## GaAl4N5 (I4/m)
HSE06 hybrid DFT results
V/N: 8.4 Å^3/atom

## ZrNi₄B (No. 191)
r2SCAN meta-GGA results
V/N: 11.5 Å^3/atom

## SrCu₂In₅ (No. 12)
HSE03 results
V/N: 23.4 Å^3/atom

## C₂H₆Cl₅SeTa (No. 36)
r2SCAN+D3(BJ) results
V/N: 17.2 Å^3/atom

## full-Heusler Ni₂NbSn
r2SCAN meta-GGA results
V/N: 14.5 Å^3/atom
measured: volume 14.74 Å³/atom (diffraction)

## Ti₂Rh₃Cu (No. 164)
r2SCAN meta-GGA results
V/N: 13.9 Å^3/atom

## SiTeCl (No. 12)
r2SCAN+rVV10 results
V/N: 30.7 Å^3/atom

## Ag2CdSe4 (I41/a), at 6 GPa
DFT (PBEsol) results
V/N: 20.1 Å^3/atom

## NbRu₂ (No. 227)
optB86b-vdW results
V/N: 15.4 Å^3/atom

## ordered CdBe₂Se₁.₅Te₁.₅ (No. 156), +1.6% isotropic strain within the (0001) plane
r2SCAN meta-GGA results
V/N: 24.2 Å^3/atom

## KTaAs₂ (No. 122), +1.6% isotropic strain within the (001) plane
r2SCAN meta-GGA results
V/N: 33.9 Å^3/atom

## Ti₅ZnGa₄ (No. 123)
r2SCAN meta-GGA results
V/N: 15.5 Å^3/atom

## Te₃As₄ (No. 166), +3% uniaxial deformation along [0001]
rev-vdW-DF2 results
V/N: 26.5 Å^3/atom

## Sr₇Ga₁₆CrTe₁₆Se₁₆ (No. 3)
HSEsol results
V/N: 29.4 Å^3/atom

## AgCuHgSiS₄ (No. 7)
r2SCAN meta-GGA results
V/N: 20.7 Å^3/atom

## half-Heusler TiNiSn (No. 216)
r2SCAN meta-GGA results
V/N: 17.2 Å^3/atom
measured: volume 17.47 Å³/atom (diffraction)

## PtCuAl2 (Cmme)
HSEsol+SOC results
V/N: 13.5 Å^3/atom

## Ta₃Se₄ (No. 176)
r2SCAN meta-GGA results
V/N: 21.7 Å^3/atom

## CoTiO₃F (No. 9)
r2SCAN+U results
V/N: 10.5 Å^3/atom

## RbKNi4Co2O12 (C2/m)
r2SCAN+U results
V/N: 13.2 Å^3/atom

## Ba₅Bi₂O₉(O₂) (No. 5)
r2SCAN meta-GGA results
V/N: 17.3 Å^3/atom

## Co₂NbAl (No. 194)
r2SCAN meta-GGA results
V/N: 13.6 Å^3/atom

## La₃Pd₄Ag₄ (No. 71)
HSE06 hybrid DFT results
V/N: 22.3 Å^3/atom

## Ba₂MoN₂ (No. 2)
r2SCAN meta-GGA results
V/N: 24.2 Å^3/atom

## Ca₃H₅Br (No. 63)
r2SCAN meta-GGA results
V/N: 14.1 Å^3/atom

## L12 YAl₃ (No. 221)
r2SCAN meta-GGA results
V/N: 19.1 Å^3/atom

## ZB InP
r2SCAN meta-GGA results
V/N: 25.8 Å^3/atom
measured: volume 25.03 Å³/atom (diffraction)

## chalcopyrite MgSnAs₂
vdW-DF2 results
V/N: 30.5 Å^3/atom

## Y₂ThCo (No. 62)
r2SCAN meta-GGA results
V/N: 26.8 Å^3/atom

## Mn₈O₁₃F₃ (No. 6)
r2SCAN+U results
V/N: 10.0 Å^3/atom

## Ga₅Sn (No. 71)
r2SCAN meta-GGA results
V/N: 20.1 Å^3/atom

## Sr₈BiSb₅ (No. 82)
r2SCAN+rVV10 results
V/N: 35.4 Å^3/atom